chalcopyrite ZnGeAs2: theory against experiment

Highest zone-center phonon (calculated without LO-TO splitting)
- calculated, BLYP: 242.7 cm⁻¹
- calculated, GGA-PBEsol: 268.3 cm⁻¹
- calculated, PET-OMAD-S (machine-learned potential): 266.1 cm⁻¹
- calculated, CHGNet 0.3.0 (machine-learned potential): 166.2 cm⁻¹
- calculated, r²SCAN: 271.6 cm⁻¹
- calculated, SevenNet-0 (machine-learned potential): 226.7 cm⁻¹
- calculated, DFT-LDA: 276.6 cm⁻¹
- calculated, PET-OMAD-S+D3(BJ) (machine-learned potential): 277.4 cm⁻¹
- calculated, r2SCAN+rVV10: 275 cm⁻¹
- calculated, PET-OMat-S (machine-learned potential): 258.1 cm⁻¹
- calculated, GGA-PBE: 256.3 cm⁻¹
- calculated, WC: 272.1 cm⁻¹
- calculated, HSE: 278.5 cm⁻¹
- expt.: 276 cm⁻¹ (room-temperature micro-Raman)

Lattice constant a
- calculated, DFT-LDA: 5.596 Å
- calculated, GGA-PBEsol: 5.661 Å
- calculated, rVV10: 5.787 Å
- calculated, BEEF-vdW: 5.793 Å
- calculated, vdW-DF-cx: 5.668 Å
- calculated, r²SCAN: 5.674 Å
- calculated, GGA-PBE: 5.751 Å
- calculated, optB86b-vdW: 5.7 Å
- calculated, r2SCAN-L: 5.703 Å
- calculated, RPBE: 5.815 Å
- calculated, PBE0: 5.696 Å
- calculated, PBE+D3: 5.671 Å
- calculated, r2SCANh: 5.664 Å
- calculated, HSE: 5.7 Å
- expt.: 5.672 Å (chalcopyrite, 298 K)

Entropy at 300 K
- calculated, GGA-PBEsol: 135.7 J/(K mol ZnGeAs2)
- calculated, PET-OMAD-S (machine-learned potential): 135.9 J/(K mol ZnGeAs2)
- expt.: 150.7 J/(mol K) (standard entropy)

Debye temperature
- calculated, r²SCAN: 337 K
- calculated, r2SCAN+D3: 336 K
- calculated, DFT-LDA: 328 K
- calculated, PET-OMat-S (machine-learned potential): 313.8 K
- calculated, PET-OMAD-S+D3(BJ) (machine-learned potential): 309.7 K
- calculated, GGA-PBEsol: 321.2 K
- calculated, vdW-DF3-opt2: 311 K
- calculated, GGA-PBE: 310.3 K
- calculated, PBE0: 337 K
- calculated, HSE: 335 K
- calculated, BLYP: 299 K
- calculated, BEEF-vdW: 305 K
- calculated, rev-vdW-DF2: 310 K
- calculated, MS2: 334 K
- expt.: 263 K (from elastic constants)

Formation energy
- calculated, SevenNet-0 (machine-learned potential): -0.167 eV/atom
- calculated, rev-vdW-DF2: -0.152 eV/atom
- calculated, GGA-PBEsol: -0.128 eV/atom
- calculated, optB88-vdW: -0.166 eV/atom
- calculated, r²SCAN: -0.229 eV/atom
- calculated, PBE0: -0.229 eV/atom
- calculated, r2SCAN0: -0.271 eV/atom
- calculated, GGA-PBE: -0.166 eV/atom
- calculated, BLYP: -0.181 eV/atom
- calculated, DFT-LDA: -0.133 eV/atom
- calculated, WC: -0.084 eV/atom
- calculated, PBE+D3(BJ): -0.116 eV/atom
- calculated, r2SCAN-L: -0.204 eV/atom
- calculated, PET-OMAD-S+D3(BJ) (machine-learned potential): -0.073 eV/atom
- expt.: -73.2 kJ/mol, or -0.19 eV/atom (formation enthalpy)

Band gap
- calculated, vdW-DF-C09: 0.00 eV
- calculated, GW (G0W0@HSE06): 1.29 eV
- calculated, HSE12: 1.31 eV
- calculated, HSE06+D3: 1.27 eV
- calculated, GW (G0W0@r2SCAN): 1.11 eV
- calculated, QSGW with the vertex, on the r2SCAN structure: 1.17 eV
- calculated, HSE: 1.04 eV
- calculated, PBE0: 1.62 eV
- calculated, DFT-LDA: 0.22 eV
- calculated, r²SCAN: 0.60 eV
- calculated, mBJ: 1.06 eV
- calculated, GGA-PBEsol: 0.15 eV
- calculated, CAM-B3LYP, on the r2SCAN structure: 3.18 eV
- calculated, GGA-PBE: 0.00 eV
- expt.: 1.15 eV
- expt.: 1.16 eV (chalcopyrite)